First-principles data

Crystal; Space group; Case; Theory; Remark; Theoretical band gap [eV]; observed
cubic barium rhodium antimonide (BaRh4Sb12); Im-3; -; r2SCAN+rVV10; -; 0.00; -
CsRbGa2Cl8; R-3; -; HSE06; -; 6.21; -
rhombohedral hafnium gallium nitride (Hf2GaN); R3m; at p = 2.5 GPa; HSE06; -; 0.00; -
monoclinic Cd3Zn3S2Se4; Pm; -; r2SCAN; -; 1.23; -
rhombohedral aluminum rhodium oxide (AlRhO3); R3c; -; HSE06; -; 3.61; -
orthorhombic magnesium zinc oxide (Mg3ZnO4); Pmmm; (100)-plane biaxial strain: +1%; HSE06@PBE; -; 4.81; -
tetragonal barium rhodium iridium germanide (Ba2Rh3IrGe4); P-4m2; -; HSE06; -; 0.00; -
RbCaLaBr6; P-31c; -; r2SCAN+rVV10; -; 4.55; -
Sr2Pd6AuSb; C2/m; -; HSE06; -; 0.00; -
CsNa(ClO4)2; R-3m; -; r2SCAN; -; 6.61; -
monoclinic Cs2ZnGe3S8; P21/c; geometry optimized at the r²SCAN+rVV10 level; r2SCANh; it relaxed far from the starting structure; 3.10; Cs2ZnGe3S8 (phase not stated): band gap 3.32 eV
trigonal hafnium zirconium tin carbide (Hf3ZrSn2C2); P3m1; -; MS-B86bl; -; 0.00; -
monoclinic calcium titanium fluoride (CaTiF6); C2/m; -; HSE06; -; 7.08; -
hexagonal Gd2O3; -; (10-10)-plane biaxial strain: -1.2%; HISS; doubtful: the k-points may have missed a band edge, or a crossing of bands; 6.25; unstrained Gd2O3 (Ia-3): band gap 5.6 eV
Sr2CaO3; P-3m1; -; HSE06; -; 4.85; -
monoclinic BiSb3Te6; P21/m; -; r2SCAN+rVV10; -; 0.42; BiSb3Te6 (alloy, R-3m): band gap 0.17 eV (FTIR absorption edge)
orthorhombic sodium strontium chloride (Na5SrCl7); Cmcm; -; HSE06; -; 6.49; -
PH4At; P4/nmm; -; HSE06; -; 4.11; -
tetragonal gallium sulfide (Ga2S3); I41md; -; r2SCAN+rVV10; -; 3.10; Ga2S3 (Cc): band gap 2.8 eV
NaTlBr4; Cmcm; -; HSE06; -; 2.65; -
La2USe5; Pnma; -; r2SCAN+rVV10; -; 0.38; -
orthorhombic cesium gold oxide (CsAuO2); Cmcm; -; r2SCAN; -; 2.00; -
rhombohedral calcium gold phosphide (CaAu4P2); R-3m; -; HSE06; -; 0.00; -
monoclinic Cu4BeZnGe2Se6Te2; Pm; ε_biax = +1.6% in the (001) plane, all other strains zero; HSE06; -; 0.43; -